Computed values

We ran r2SCAN on LiPN2 (I-42d) (at 20 GPa) and found that its directional harmonic mean hole mass ⟨1/mh*⟩⁻¹ is 1.234 m₀.

We ran r2SCAN on Ba2MnVO6 (Fm-3m) and found that its highest spin magnetic moment among all atomic sites is 3.780 Bohr magnetons.

We ran PBE on gamma-AlTi (P4/mmm, no. 123) (external pressure of 8 GPa) and found that its lowest ω_opt(Γ) (< 0 if imaginary) is 286.0 cm^-1.

When CdO (Fm-3m) is calculated with r2SCAN (remark: without LO-TO splitting), the maximum zone-center phonon frequency (no LO-TO splitting) is 264 cm^-1. Experiment gives CdO (Fm-3m) a highest zone-centre phonon of 262 cm⁻¹ (rocksalt, infrared measurements).

We ran r2SCAN+rVV10 on rhombohedral Ac2PbCs2S5 (R3m, no. 160) and found that its density is 5.46 g cm⁻³, its energy relative to competing phases is 16 meV atom⁻¹ and its energy of cohesion is 4.64 eV atom⁻¹.

We ran r2SCAN on tetragonal CaNaN (P4/nmm, no. 129) and found that its E_f is -0.3 eV atom⁻¹.

When SrCa3Pd (Pm-3m) (wavelength: 633, thickness: 10) is calculated with PBEsol, the average C_abs/V of a small sphere in water (λ = 700–1350 nm) is 6.9 μm² per μm³ and the ⟨ε2^inter⟩ (λ = 800–2500 nm) is 30.0.

When cubic SnAuLi2 (F-43m, no. 216) is calculated with LDA, the mean atomic volume is 16 Å³/atom. As measured, it has a volume of 16.68 Å³/atom (diffraction).